Laboratory data

Researchers measured K3NpO2F5 (I41/a, 88 atoms per cell, diffraction) and found that its cell volume is 1506 Å³, or 17.12 Å³ per atom.
Researchers measured K3SnTe3 (P21/c, 28 atoms per cell, diffraction) and found that its cell volume is 1122 Å³, or 40.08 Å³ per atom.
Researchers measured C16H36S4Sn (P-421c, 114 atoms per cell, 293 K, diffraction) and found that its cell volume is 1185 Å³, or 10.40 Å³ per atom.
When FeCr2O4 (spinel, Fd-3m, Z = 8, polycrystal, 298 K, nominal composition, possibly slightly Fe-rich, brown part of inhomogeneous sample, XRD Rietveld refinement) is measured, the cell volume is 587.7 Å³, or 10.49 Å³ per atom.
When GaCuSe2 (I-42d, 16 atoms per cell, 293 K, diffraction) is measured, the cell volume is 348.1 Å³, or 21.76 Å³ per atom.
Researchers measured CoAsRh (Pnma, 12 atoms per cell, diffraction) and found that its cell volume is 155.8 Å³, or 12.99 Å³ per atom.